Computed values

Formula	Symmetry	Case	experimental value	Method	Remark	Result
SnSe2	P-3m1	temperature: 300	thermal conductivity = 0.9 W/(m K) (single crystal, along c, 300 K, laser flash)	Boltzmann equation in PET-MAD, on a structure that the potential relaxed and DFT didn't	-	mean lattice thermal conductivity at 300 K by the Boltzmann equation in a learned potential 5.09 W/(m K); lattice thermal conductivity in its best direction at 300 K by the Boltzmann equation in a learned potential 7.30 W/(m K); lattice thermal conductivity in its worst direction at 300 K by the Boltzmann equation in a learned potential 0.65 W/(m K); ratio of the best direction's lattice thermal conductivity to the worst's at 300 K by the Boltzmann equation in a learned potential 11.20; mean lattice thermal conductivity with one isotope of each element at 300 K by the Boltzmann equation in a learned potential 5.17 W/(m K); mean width of the phonons, as a share of their frequency, at 300 K by the Boltzmann equation in a learned potential 1.96 %
MgSnN2	P-4m2, tetragonal	temperature: 300	-	Boltzmann equation in PET-MAD, on a structure that the potential relaxed and DFT didn't	-	mean lattice thermal conductivity at 300 K by the Boltzmann equation in a learned potential 79.76 W/(m K); lattice thermal conductivity in its best direction at 300 K by the Boltzmann equation in a learned potential 91.88 W/(m K); lattice thermal conductivity in its worst direction at 300 K by the Boltzmann equation in a learned potential 55.53 W/(m K); ratio of the best direction's lattice thermal conductivity to the worst's at 300 K by the Boltzmann equation in a learned potential 1.65; mean lattice thermal conductivity with one isotope of each element at 300 K by the Boltzmann equation in a learned potential 98.85 W/(m K); mean width of the phonons, as a share of their frequency, at 300 K by the Boltzmann equation in a learned potential 0.31 %
ordered In0.2Ga0.8N	R3m, rhombohedral	temperature: 300	In0.2Ga0.8N (alloy, P63mc): thermal conductivity = 4.7 W/(m K) (film, doped, 125 nm, along c, 295 K, time-domain thermoreflectance)	Boltzmann equation in PET-MAD, on a structure that the potential relaxed and DFT didn't	-	mean lattice thermal conductivity at 300 K by the Boltzmann equation in a learned potential 80.54 W/(m K); lattice thermal conductivity in its best direction at 300 K by the Boltzmann equation in a learned potential 98.31 W/(m K); lattice thermal conductivity in its worst direction at 300 K by the Boltzmann equation in a learned potential 44.98 W/(m K); ratio of the best direction's lattice thermal conductivity to the worst's at 300 K by the Boltzmann equation in a learned potential 2.19; mean lattice thermal conductivity with one isotope of each element at 300 K by the Boltzmann equation in a learned potential 92.99 W/(m K); mean width of the phonons, as a share of their frequency, at 300 K by the Boltzmann equation in a learned potential 0.30 %
M-GdNbO4	-	temperature: 300, grain: 20	-	Boltzmann equation in PET-OMat, on a structure that the potential relaxed and DFT didn't	without scattering by spins	mean lattice thermal conductivity at 300 K by the Boltzmann equation in a learned potential 2.98 W/(m K); lattice thermal conductivity in its best direction at 300 K by the Boltzmann equation in a learned potential 3.55 W/(m K); lattice thermal conductivity in its worst direction at 300 K by the Boltzmann equation in a learned potential 2.27 W/(m K); ratio of the best direction's lattice thermal conductivity to the worst's at 300 K by the Boltzmann equation in a learned potential 1.56; mean lattice thermal conductivity with one isotope of each element at 300 K by the Boltzmann equation in a learned potential 2.98 W/(m K); lattice thermal conductivity along a at 300 K by the Boltzmann equation in a learned potential 3.15 W/(m K)